Calculated properties

crystal; space group; system; method; remark; formation enthalpy [eV/atom]; experimental value
D022 VAl₃; -; -; DFT (PBEsol); -; -0.3; formation enthalpy -111 kJ/mol (at 298 K, by calorimetry)
tetragonal ordered HgTe₀.₂₅S₀.₇₅; No. 121; -; r2SCAN+rVV10; -; -0.2; -
hexagonal Y₃CuAg₂Mg₃; No. 189; -; DFT (r2SCAN); -; -0.3; -
orthorhombic SrEuCu₂Sn₄; No. 38; -; DFT (r2SCAN); -; -0.5; -
monoclinic HfCl₄; No. 13; -; r2SCAN+rVV10; -; -2.2; formation enthalpy -239 kcal/mol
hexagonal MgLi₅; No. 189; -; DFT (r2SCAN); -; 0.0; -
trigonal Hf₃V₂Se₉Te; No. 156; -; hybrid DFT (HSE06); doubtful: it includes the strain energy of another functional's geometry; -1.2; -
tetragonal RbAgSi₂; No. 123; -; DFT (PBEsol); -; 0.6; -
Ni14Pd2Si16C; P1; no spin; DFT (r2SCAN); -; -0.4; -
monoclinic LaTi₇O₁₂; No. 9; -; r2SCAN+U; -; -3.2; -
orthorhombic Hf₄IrPt₃; No. 25; -; DFT (r2SCAN); -; -1.2; -
Ca4Al3Ge; Pmm2; -; DFT (r2SCAN); -; -0.4; -
GeSiO4; C2221; -; SevenNet-l3i5 (machine-learned potential); -; -2.2; -
trigonal Li₂BaY₂ZrTe₅; No. 156; -; DFT (r2SCAN); -; -1.4; -
rhombohedral BaGa₂GeO₆; No. 146; ordering with R3 symmetry, 33% of pairs unlike; hybrid DFT (HSE06); -; -2.1; -
Rb2NaIrBr6; P-3m1; -; DFT (r2SCAN); -; -1.4; -